Formula	Space group	expt.	Method	Result
2H-molybdenum disulphide	-	hole mass 0.8 m_e (2H, in the basal plane, 20 K, ARPES)	r2SCAN+rVV10	hole effective mass m_h* in the (001) plane 0.70 m0; c-axis hole mass m_h,c 0.88 m0
Br12 Pb5 Sn1	C2/m	-	r2SCAN+rVV10	hole effective mass perpendicular to the bc plane 3.0 m0; effective mass of holes in the b direction 3.3 m0; c-axis hole mass m_h,c 15 m0
H1 La1 S2	P21/m	-	r2SCAN	hole effective mass along a 0.40 m0; effective mass of holes in the b direction 1.0 m0; effective hole mass along the ab-plane normal 43 m0
Ca6 Ga1 N5	P63/mcm	-	r2SCAN	hole effective mass m_h* in the (001) plane 3.6 m0; c-axis hole mass m_h,c 8.7 m0
SrYGa3O7	Cmm2	-	r2SCAN	effective mass of holes in the b direction 2.4 m0; hole effective mass along a 4.8 m0; c-axis hole mass m_h,c 14 m0
B2 Ca2 Fe1 O6	C2/m	-	r2SCAN+U	m* of holes at 3° from the a-axis 13 m0; effective mass of holes in the b direction 31 m0
Ga2 S4 Sb1	P4/nnc	-	r2SCAN	hole effective mass m_h* in the (001) plane 1.9 m0; c-axis hole mass m_h,c 5.1 m0
Cu3 Fe2 O18 Se6	P21/c	-	r2SCAN+U	hole effective mass at 5° from [10−1] 7.4 m0; effective mass of holes in the b direction 40 m0; hole effective mass m_h* at 25° from the (100) normal 40 m0